crystal	symmetry	theory	volume [Å³ per atom]	measured
Bi2TlO4F	C2/m, monoclinic	r2SCAN+D3(BJ)	14.5	-
Sr2La8GeSi5O26	P1, triclinic	r²SCAN	14.2	-
Sr2CuZn4Ga3	P-4m2, tetragonal	r²SCAN	19.8	-
CaMnGe	P4/nmm, tetragonal	r²SCAN	21.4	volume = 21.53 Å³/atom (diffraction)
BaZn2Sn	R-3m, rhombohedral	HSE	27.8	-
CoIr5Ga4	P4/mmm, tetragonal	r²SCAN	13.7	-
Fe4Ti2O9	P1, triclinic	r²SCAN	10.2	-
CaTeO3	P21/c	r²SCAN	17.1	volume = 16.89 Å³/atom (diffraction)
CeAgMnF6	P-31c, trigonal	r2SCAN+U	15.8	-
Ti4Bi3	I-43d	r²SCAN	22.0	-
Au2Cu3	C2/m	PET-OMAD-S (machine-learned potential)	13.7	-
Sr5CaZn6	Cmmm, orthorhombic	r²SCAN	28.4	-
MoRuP	P-62m, hexagonal	r²SCAN	13.5	-
Ta4ReWMnFe	Pmm2, orthorhombic	GGA-PBEsol	15.1	-
C10H4O4Pb	P-1, triclinic	r2SCAN+rVV10	11.5	-
Bi2Se2Te	R3m, rhombohedral	r2SCAN+D3(BJ)	30.8	Bi2Se2Te (R-3m): volume = 29.43 Å³/atom (diffraction)